{"compound": "ZnRhLaSi2", "space_group": "I-4m2", "method": "r²SCAN", "volume-normalized absorption cross section of a small nanosphere in water (400–700 nm) [μm²/μm³]": 16, "volume-normalized absorption cross section of a small nanosphere in water (700–1350 nm) [μm²/μm³]": 7.0}
{"compound": "AgCuS", "space_group": "C2/m", "experiment": "AgCuS (Pmc21): volume = 17.63 Å³/atom (120 K, diffraction)", "method": "HSE06+D3(BJ)", "atomic volume [Å3/atom]": 15.6}